The element molybdenum has an electron affinity of 0.75 eV.

The electron affinity of bromine is 3.36 eV.

The electron affinity of palladium is 0.56 eV.

Tin's electron affinity is 1.11 eV.

What is the electron affinity of hafnium? It is 0.18 eV.

In the gas phase, praseodymium has an electron affinity of 0.11 eV as a free atom.